DFT results

HfTi2N (Cmmm, orthorhombic)
functional: r2SCAN
volume at 300 K: 14.94 Å³/atom
density at 300 K: 8.01 g/cm³
static bulk modulus: 157 GPa
bulk modulus at 0 K: 155 GPa
bulk modulus at 300 K: 153 GPa
heat capacity at constant pressure at 300 K: 84.4 J/(mol K)

TlSbTeSe (R3m, rhombohedral)
functional: r2SCAN+rVV10
vibrational entropy (50 K): 50.0 J/(mol K)
vibrational entropy (100 K): 104.4 J/(mol K)
vibrational entropy (200 K): 169.2 J/(mol K)
vibrational entropy (298 K): 208.0 J/(mol K)
vibrational entropy (600 K): 277.2 J/(mol K)
vibrational entropy (1000 K): 328.4 J/(mol K)

Bi15ScV16O64 (I-4m2)
functional: r2SCAN, harmonic
ratio of the lowest phonon gap's upper edge to its lower (1 if there is no gap) by r2SCAN: 1.55
zero-point energy by r2SCAN: 64.1 meV per atom
vibrational entropy at 298 K by r2SCAN: 2323 J/(mol K)

Co2Si (dicobalt silicide) (Pnma, orthorhombic), double counting: fixed, bands: pbesol, kelvin: 600
functional: PBEsol+DMFT at 600 K with a fixed double counting
magnetic ions' share of the states at the poorer edge of the gap by DMFT, taken as 0 if there is no gap or a wide band sets it: 0.00 %
electronic heat capacity coefficient by DMFT: 14.55 mJ/(mol K²)

Nb3Ti2Mo (Amm2, orthorhombic), cell parameters taken from Nb3W2Mo
functional: PBEsol+DMFT
electronic heat capacity coefficient γ: 27.906 mJ/(mol K²)

MnFe2Ni (P4/mmm, tetragonal), +1.6% equibiaxial strain in (001)
functional: PBEsol+DMFT
electronic heat capacity coefficient γ: 46.44 mJ/(mol K²)

B20 nickel monosilicide (NiSi) (P2_13, cubic), ε_[111] = -2.4%, uniaxial
functional: PBEsol+DMFT
electronic heat capacity coefficient γ: 1.432 mJ/(mol K²)
lab value: unstrained NiSi (Pnma): Sommerfeld coefficient = 1.73 mJ/(mol K²)

Ni7Si (Fm-3m, cubic)
functional: r2SCAN
vibrational entropy (50 K): 8.0 J/(mol K)
vibrational entropy (100 K): 47.2 J/(mol K)
vibrational entropy (200 K): 138.4 J/(mol K)
vibrational entropy (298 K): 207.2 J/(mol K)
vibrational entropy (600 K): 339.2 J/(mol K)
vibrational entropy (1000 K): 439.2 J/(mol K)

Co7Sn (Fm-3m, cubic)
functional: PBEsol+DMFT
electronic heat capacity coefficient γ: 78.184 mJ/(mol K²)

Na6Fe2ClO8F (Fm-3m, cubic)
functional: a learned potential, quasi-harmonic to first order, at constant pressure, on a structure that the potential relaxed and DFT didn't
heat capacity at constant pressure at 300 K by a learned potential: 376 J/(mol K)

CuBeSe2 (I-42d, tetragonal), ε_[110] = +1%, uniaxial
functional: PBEsol+DMFT
electronic heat capacity coefficient γ: 7.296 mJ/(mol K²)

Er3Ru4Si12 (Cmce, orthorhombic)
functional: r2SCAN
energy above hull: 0.0 meV/atom
states at Fermi level: 0.19 per eV per atom
unenhanced Sommerfeld coefficient: 8.7 mJ/(mol K²)
density: 6.89 g/cm³

Ba3SrPt (C2/m, monoclinic)
functional: r2SCAN+rVV10
energy above hull: 0.0 meV/atom
cohesive energy: 3.38 eV/atom
states at Fermi level: 0.64 per eV per atom
unenhanced Sommerfeld coefficient: 7.50 mJ/(mol K²)
density: 4.54 g/cm³
formation energy with spin-orbit coupling: -0.409 eV/atom

ScZrAu (Cmcm, orthorhombic)
functional: r2SCAN
energy above hull: 97 meV/atom
cohesive energy: 4.88 eV/atom
states at Fermi level: 0.83 per eV per atom
unenhanced Sommerfeld coefficient: 5.91 mJ/(mol K²)
density: 8.84 g/cm³
formation energy with spin-orbit coupling: -0.524 eV/atom

Y2Rh5SiB2 (P4/mbm, tetragonal)
functional: r2SCAN
energy above hull: 42 meV/atom
cohesive energy: 6.12 eV/atom
states at Fermi level: 0.19 per eV per atom
unenhanced Sommerfeld coefficient: 4.5 mJ/(mol K²)
density: 8.88 g/cm³

BaNiGe (Pnma, orthorhombic)
functional: r2SCAN
energy above hull: 0.0 meV/atom
cohesive energy: 4.07 eV/atom
states at Fermi level: 0.65 per eV per atom
unenhanced Sommerfeld coefficient: 4.56 mJ/(mol K²)
density: 5.90 g/cm³

Ir3Co (I4/mmm), (100) surface, 7.5 Å film
functional: PBEsol+DMFT
electronic heat capacity coefficient γ: 45.96 mJ/(mol K²)

Sr3Rh4Sb4 (Immm, orthorhombic)
functional: r2SCAN
energy above hull: 25 meV/atom
cohesive energy: 4.20 eV/atom
states at Fermi level: 0.57 per eV per atom
unenhanced Sommerfeld coefficient: 14.9 mJ/(mol K²)
density: 7.20 g/cm³
formation energy with spin-orbit coupling: -0.806 eV/atom

Sr3Cu2Zn2As4 (P-3m1, trigonal)
functional: r2SCAN
vibrational entropy (50 K): 46 J/(mol K)
vibrational entropy (100 K): 152 J/(mol K)
vibrational entropy (200 K): 311 J/(mol K)
vibrational entropy (298 K): 415 J/(mol K)
vibrational entropy (600 K): 603 J/(mol K)
vibrational entropy (1000 K): 741 J/(mol K)

Sm3MnAlS7 (P6_3, hexagonal)
functional: r2SCAN
vibrational entropy (50 K): 37 J/(mol K)
vibrational entropy (100 K): 116 J/(mol K)
vibrational entropy (200 K): 259 J/(mol K)
vibrational entropy (298 K): 364 J/(mol K)
vibrational entropy (600 K): 562 J/(mol K)
vibrational entropy (1000 K): 713 J/(mol K)

LaSc2Mg3 (P4/mmm)
functional: r2SCAN
energy above hull: 49 meV/atom
cohesive energy: 2.91 eV/atom
states at Fermi level: 0.87 per eV per atom
unenhanced Sommerfeld coefficient: 12.36 mJ/(mol K²)
density: 3.23 g/cm³

CdAlBiSe (R3m)
functional: PET-OMAD-S (machine-learned potential)
entropy at 298.15 K: 165.64 J/(mol K)

amorphous Ti55Ta30Cu15
functional: r2SCAN
remark: a learned potential made the glass; some cells are partly ordered
vibrational entropy at 300 K: 4.23 k_B per atom
zero-point energy: 30.0 meV/atom

a-Si15.5Ca14.7B9.6O60.2
functional: r2SCAN+rVV10
remark: a learned potential made the glass
vibrational entropy at 300 K: 1.94 k_B per atom
zero-point energy: 96.1 meV/atom